According to r2SCAN+U, iron rhodium oxide (FeRhO3) (R-3) has a bulk modulus B of 225 GPa.
According to r2SCAN, the (101) facet of hafnium copper phosphide (Hf4CuP) (P4/mcc) (terminated by 2 Hf over CuP) has a surface formation energy of 1.96 J/m2.
At the r2SCAN level, Zr2Ru4Ga3 intermetallic (C2/m) shows an elastic constant C55 of 67.0 GPa, an elastic constant C66 of 93.2 GPa, an elastic constant C15 of 32.8 GPa and an elastic constant C35 of -41.9 GPa.
Experiment gives unstrained ScBiO3 (C2) a volume of 13.73 Å³/atom (diffraction). According to PBEsol, scandium bismuth oxide (ScBiO3) (Cc) (+1.5% uniaxial strain along [001]) has a volume of 13.6 Å³/atom.
According to r2SCAN, FeAg2GeS4 (I-4) has a VB1–VB2 splitting in the spin channel of the VBM of 0.49 eV.
When NiZr (Cmcm) is measured, the formation enthalpy is -101 kJ/mol (by direct synthesis calorimetry). According to optB88-vdW, B33 NiZr has an enthalpy of formation of -0.52 eV per atom.
At the r2SCAN level, Ba3ZnSi2 (P21/c) shows a B/G ratio of 2.75, a longitudinal sound velocity vL of 3.14 km s⁻¹, a vt of 1.55 km s⁻¹, a mean sound speed of 1.75 km s⁻¹, a TD of 155 K and a minimum lattice thermal conductivity of 0.31 W/mK.
At the r2SCAN level, MgIrF6 (P312) shows a G of 35.2 GPa, an E-modulus of 90.6 GPa, a Poisson ratio of 0.29, a mass density of 5.80 g/cm^3, a bulk modulus of 70.0 GPa and a universal anisotropic index of 0.53.
At the rVV10 level, MoSnS3Te (P3m1) (at 4 GPa) shows a lowest optical phonon frequency at Γ (imaginary shown as negative) of 20.98 cm^-1.
At the r2SCAN with spin–orbit coupling level, C4H10I3NZr (P-1) shows a spin-orbit-induced spin splitting in the valence band of 0.00 meV, a VB spin-splitting coefficient α of 0.00 eV Å, a spin splitting of the conduction band of 0.00 meV and a conduction-band spin-splitting coefficient α of 0.00 eV Å.
According to r2SCAN, RuNi2Ag (R-3m) has a density of states N(E) averaged over approximately EF ± 0.2 eV of 1.045 states/eV per atom and a mean Fermi velocity ⟨vF⟩ of 3.425 10⁵ m/s.
According to HSE06, the point defect P_As (6-fold site) in BaAs2O6 (C2/c) (1 in 8) (remark: doubtful: it includes the strain energy of another functional's geometry) has an energy of substitution of -2.43 eV.
According to r2SCAN shifted to the HSE06 gap, palladium titanium oxide (PdTiO4) (I41md) has a zero-frequency electronic refractive index of 2.82, an optical permittivity ε_opt of 7.96, a real part of the complex refractive index at 589 nm of 3.12, a birefringence in the long-wavelength limit of 0.186, a refractive-index anisotropy at 589 nm of 0.189 and a direct optical absorption onset E_onset at 1 μm⁻¹ of 2.56 eV.
At the r2SCAN+rVV10 level, Zn3Ni3Pt3ZrHf2 (Imm2) shows a volume of 15.0 Å³/atom.
At the r2SCAN level, Sc2HfZn2 intermetallic (Cmcm) shows an electronic density of states N(EF) with SO coupling of 0.90 per eV per atom and an atomization energy per atom with SOC of 3.64 eV per atom.
According to r2SCAN-L, K4PdP2 (R-3m) (remark: doubtful: it includes the strain energy of another functional's geometry) has an enthalpy of formation of -0.37 eV per atom.